formula, symmetry, system, method, remark, coefficient of the T-linear term in the electronic heat capacity [mJ/(mol K²)], lab value
tetragonal Co₃Ni₂, P4/mmm, (110)-plane biaxial strain: +2.25%, PBEsol+DMFT, -, 95.60, -
L12 Ni₃Sn, Pm3̄m, -, PBEsol+DMFT, -, 9.420, "Ni3Sn (P63/mmc): Sommerfeld coefficient = 9 mJ/(mol K²) (from the heat capacity, on a polycrystal)"
Ti3FeIr2, P4/mmm, "(110) surface, 4.1 Å film", PBEsol+DMFT, -, 43.434, -
RuWO4, Cmmm, 1 + 1 superlattice, PBEsol+DMFT, -, 9.774, -
rhombohedral Rh₄PdPt₃O₈, R3̄m, -, PBEsol+DMFT, "doubtful: differences from other cells or methods may come from unequal k-meshes, smearings or other settings", 7.10, -
ScHfTi2O4, P2/m, -, PBEsol+DMFT, -, 16.168, -
LaTi2Ga2, I4/mmm, on the lattice of LaSc2Ga2, PBEsol+DMFT, -, 34.450, -
MgIr₂Sn₂, -, "film, in (101̄0) orientation,, ~12 Å thick, indexed on the ordered crystal's axes, outermost Ir replaced by Ru", PBEsol+DMFT, -, 7.645, -
Co2CrS4, I-42m, -, PBEsol+DMFT, -, 56.595, -
rhombohedral PdNi₅Te₆Se₂, R3m, P = 0.5 GPa, PBEsol+DMFT, -, 30.00, -
Mg2MnN3, P-1, -, PBEsol+DMFT, -, 14.250, -
hexagonal RuSn₈, P6̄2m, -, PBEsol+DMFT, -, 13.860, -
hexagonal V₃Nb₃Ge₂Si, P6̄2m, P = 10 GPa, PBEsol+DMFT, -, 42.606, -
tetragonal Ni₄Pd₃, I4/mmm, -, PBEsol+DMFT, -, 147.63, -
tetragonal Zr₂Fe₂In, P4/mbm, -, PBEsol+DMFT, -, 29.100, -
NbRu2Ti, P4/mmm, -, PBEsol+DMFT, -, 10.832, -
tetragonal ordered NiS₀.₅Te₀.₅, P4̄m2, -, PBEsol+DMFT, -, 5.378, -
BaRuGa3, I4mm, -, PBEsol+DMFT, -, 7.705, -
YV2Al4, I4/mmm, -, PBEsol+DMFT, -, 11.921, -
cubic CoIrCuZn, F4̄3m, -, PBEsol+DMFT, -, 104.80, -
tetragonal YV₂Ge₂, I4/mmm, -, PBEsol+DMFT, -, 6.515, -
hexagonal Ti₂Si, P6̄2m, -, PBEsol+DMFT, -, 3.963, -
VS, Pnma, -1.6% biaxial strain in the (010) plane, PBEsol+DMFT, -, 6.484, -
Sc2MoGa5, I4mm, "(100) surface, 12.3 Å film", PBEsol+DMFT, -, 12.208, -
orthorhombic Cr₂Ni₃Ir₃, Fmmm, -, PBEsol+DMFT, -, 61.112, -
tetragonal NbSn₂, I4/mcm, -, PBEsol+DMFT, -, 5.160, -
tetragonal ZrHf₂Mo, P4/mmm, -, PBEsol+DMFT, -, 15.748, -
tetragonal Hf₂Fe₂In, P4/mbm, cell parameters taken from Ti₂Fe₂In, PBEsol+DMFT, -, 18.655, -
FeAlGe, P4/nmm, -, PBEsol+DMFT, -, 5.142, -
trigonal WTiAl₁₀, P312, -, PBEsol+DMFT, -, 16.16, -
tetragonal Ti₃RuCoCu, I4/mmm, (001)-plane biaxial strain: -1.5%, PBEsol+DMFT, -, 22.662, -
tetragonal SrNi₂Ga₂, P4/nmm, -, PBEsol+DMFT, -, 8.805, -